ordered Mg0.125Cd0.875Te [Fmm2, No. 42], neutral Te vacancy defect (site 4 of 4), 32-atom cell | DFT-PBEsol | computed maximum gap around the Fermi energy 1.054 eV | computed electronic gap between occupied and empty levels 1.054 eV
Li2MnBr5 [Cm] | RS-DDH (remark: doubtful) | computed maximum gap around the Fermi energy 2.281 eV
AgMnBr3 [C2/m] | TPSSh | computed maximum gap around the Fermi energy 2.901 eV | computed electronic gap between occupied and empty levels 2.901 eV | highest spin magnetic moment among all atomic sites 4.515 Bohr magnetons
YScInN3 [C2] | DFT-HSE06 | computed maximum gap around the Fermi energy 2.616 eV | computed electronic gap between occupied and empty levels 2.616 eV
MgV2ZrO6 [R3, No. 146], neutral O vacancy defect (site 2 of 2), 40-atom cell | DFT-HSE06 (remark: doubtful) | computed maximum gap around the Fermi energy 1.029 eV
Sr2CdO3 [Imm2], neutral Sr-on-Cd antisite, 30-atom cell | DFT-HSE06 | computed maximum gap around the Fermi energy 3.284 eV | computed electronic gap between occupied and empty levels 3.284 eV
Ba2Mn2As2O [C2/m, No. 12] | r2SCAN+rVV10 | computed maximum gap around the Fermi energy 1.140 eV | computed electronic gap between occupied and empty levels 1.140 eV
CsAuI4O12 [C2] | DFT-HSE06 | computed maximum gap around the Fermi energy 3.743 eV | computed electronic gap between occupied and empty levels 3.743 eV [experimental value: band gap = 2.6 eV]
ordered Mg0.5Zn0.5In2O4 [R3m, No. 160], neutral O vacancy defect (next to 2 In, 1 Mg and 1 Zn), 28-atom cell | DFT (LDA) | computed maximum gap around the Fermi energy 0.205 eV | computed electronic gap between occupied and empty levels 0.131 eV
Na3Mn2SbO6 [C2/m, No. 12], Pb incorporated on the Mn sublattice, 1 in 6 | DFT-HSE06 | computed maximum gap around the Fermi energy 2.888 eV | computed electronic gap between occupied and empty levels 2.888 eV | M_tot per cell 5 Bohr magnetons | highest spin magnetic moment among all atomic sites 4.455 Bohr magnetons
ilmenite-type zinc metasilicate | DFT-PBEsol | computed maximum gap around the Fermi energy 3.902 eV | computed electronic gap between occupied and empty levels 3.902 eV
KNaWO2F4 [P4/nmm, No. 129] | r2SCAN+SOC | computed maximum gap around the Fermi energy 2.709 eV | computed electronic gap between occupied and empty levels 2.709 eV
MgTiF6 (magnesium hexafluorotitanate) [R-3, No. 148] | MS1 (remark: doubtful: the cell may not be fully relaxed) | computed maximum gap around the Fermi energy 5.278 eV | computed electronic gap between occupied and empty levels 5.278 eV
MgV2O6 (magnesium metavanadate) [C2/m, No. 12], Sn incorporated on the vanadium sublattice, 1 in 12 | DFT-HSE06 (remark: doubtful: a label or description may not fit the structure that was computed) | computed maximum gap around the Fermi energy 2.355 eV
ordered In0.4Ga0.2Al0.4As [I-4m2, No. 119] | r2SCAN+D3(BJ)-ATM | computed maximum gap around the Fermi energy 1.066 eV | computed electronic gap between occupied and empty levels 1.066 eV
BaCrO4 (barium chromate) [I4_1/a, No. 88], W incorporated on the Cr sublattice, 1 in 10 | DFT-HSE06 | computed maximum gap around the Fermi energy 4.264 eV | computed electronic gap between occupied and empty levels 4.264 eV [experimental value: undoped BaCrO4 (Pnma): band gap = 2.63 eV]